Computed values

- tetragonal Au$_3$TlSi (P4/nmm, No. 129): DFT-r2SCAN computed band gap 0.00 eV
- tetragonal TaMo (P4/nmm, No. 129): DFT (LDA) computed band gap 0.00 eV
- bct Sn (I4/mmm, No. 139): DFT-r2SCAN computed band gap 0.00 eV [expt.: Sn (α (gray tin), Fd-3m): band gap 0.0 eV (zero-gap)]
- monoclinic PbSnI$_4$ (P2/m, No. 10): vdW-DF-cx volume 40.8 Å³ per atom
- rhombohedral Co$_2$(CN$_2$)$_3$ (R$\bar{3}$c, No. 167): DFT-r2SCAN (remark: without LO-TO splitting) highest zone-center phonon frequency 2104 cm⁻¹
- tetragonal Ba$_3$Hf$_2$ZrO$_9$ (P4/mmm, No. 123): DFT-HSE06 formation energy -3.45 eV per atom
- InI (P63/mmc): DFT-PBEsol elastic constant C33 29.82 GPa, elastic constant C44 14.50 GPa, Poisson's ratio (Hill average) 0.360
- K2Cu2TeO6 (C2/m): a test of r²SCAN's magnetic order (no splitting calculated) mean altermagnetic splitting in HSE06 0.000 eV
- CdTe with 50% ZnTe, doped with 10^16.8 cm⁻³ P, grown at 750 °C with anion share 0.15 and 10^0 bar of hydrogen, annealed at 400 °C: VASP (PBEsol with hybrid band edges) (remark: in holes, at the solubility limit) log10 of the doping limit per cm³ 18.26
- tetragonal ordered Sr$_{0.2}$Ca$_{0.8}$O (I4/m, No. 87): r²SCAN+rVV10 formation energy -3.21 eV per atom
- CuInSi2SbAs3 (P1): DFT-HSE06 computed band gap 0.89 eV
- cubic MgCu$_2$Ge (Fm$\bar{3}$m, No. 225): DFT-r2SCAN density 6.64 g/cm³, energy above competing phases 165 meV/atom, cohesive energy 3.34 eV/atom, states at Fermi level 0.20 per eV per atom
- Pt, (001) plane strained biaxially by -1.5%: EAM (force field) volume 15.0 Å³ per atom [expt.: unstrained Pt (Fm-3m): volume 15.09 Å³/atom (diffraction)]
- anatase TiO2 (I41/amd), +3% biaxial strain in the (110) plane: DFT-PBEsol volume 11.6 Å³ per atom [expt.: unstrained TiO2 (I41/amd): volume 11.37 Å³/atom (298 K, diffraction)]
- B2 TiRu: DFT-PBE density of states within about 0.4 eV of the Fermi level 0.298 states/eV per atom
- Ni5Cu3In4 (P3m1), +2% uniaxial strain along [0001]: SevenNet-0 (machine-learned potential) energy relative to the unstrained cell 1.639 meV/atom, uniaxial stress, positive in tension 1.767 GPa
- rhombohedral ordered In$_{0.5}$Ga$_{0.5}$Te (R3m, No. 160): DFT-r2SCAN volume 34.6 Å³ per atom
- trigonal Li$_5$Ga$_4$ (P$\bar{3}$m1, No. 164): DFT-r2SCAN resistivity at 300 K of a square wire 8 nm wide in r2SCAN 34.3 μΩ cm
- inverse perovskite Ba$_3$PbO: PET-OMAD-S (machine-learned potential) bulk modulus 38 GPa
- tetragonal TaVW$_2$ (P4/mmm, No. 123): DFT-PBE volume 16.0 Å³ per atom
- tetragonal Ba$_2$Sb (I4/mmm, No. 139): DFT-PBE density 4.41 g/cm³, energy above competing phases 162 meV/atom, cohesive energy 2.90 eV/atom, states at Fermi level 0.60 per eV per atom [expt.: Ba2Sb (La2Sb type, I4/mmm): density 5.23 g/cm³ (X-ray diffraction)]
- petedunnite (CaZnSi$_2$O$_6$) (C2/c, No. 15), +1.5% shear, axes [100] and [010]: PBE0@PBE computed smallest direct gap 7.264 eV
- rhombohedral SrClF (R$\bar{3}$m, No. 166): DFT-HSE06 computed least direct gap 6.86 eV
- orthorhombic SiTeO$_4$ (Cmmm, No. 65): r²SCAN+D3(BJ) computed band gap 0.54 eV
- rhombohedral MoSe$_2$: r²SCAN+D4 mean electron effective mass 0.80 electron masses [expt.: MoSe2 (P63/mmc): electron mass 0.8 m_e (monolayer)]
- Na2AuH6 (Fm-3m): a learned potential, on a structure that the potential relaxed and DFT didn't volume by a learned potential, on a structure that it relaxed and DFT didn't 10.31 Å³ per atom, formation energy by a learned potential, on a structure that it relaxed and DFT didn't 0.055 eV per atom, energy above rivals by a learned potential, on a structure that it relaxed and DFT didn't 196 meV per atom
- cubic GeIn (Pm$\bar{3}$m, No. 221): DFT-PBE volume 23.2 Å³ per atom
- monoclinic AuInCl$_6$ (C2, No. 5), (111) slab: r²SCAN+rVV10 surface energy 0.18 J/m²
- TlCrS2 (R3m): r²SCAN+rVV10 density-of-states mass of the electrons 1.03 mₑ, electron mass in the lightest direction 0.46 mₑ, electron mass in the heaviest direction 0.56 mₑ, electrons' distance to the next band at their edge 1.81 eV, density-of-states mass of the holes 0.56 mₑ, hole mass in the lightest direction 0.27 mₑ
- cubic SrF2 (Fm-3m), -1.5% biaxial strain in the (110) plane: PET-OMAD-S (machine-learned potential) volume 15.6 Å³ per atom [expt.: unstrained SrF2 (Fm-3m): volume 16.26 Å³/atom (diffraction)]
- trigonal Ra$_2$NiPt (P$\bar{3}$m1, No. 164): DFT-r2SCAN volume 31.0 Å³ per atom
- L12 HfRh$_3$: DFT-PBEsol formation energy -0.76 eV per atom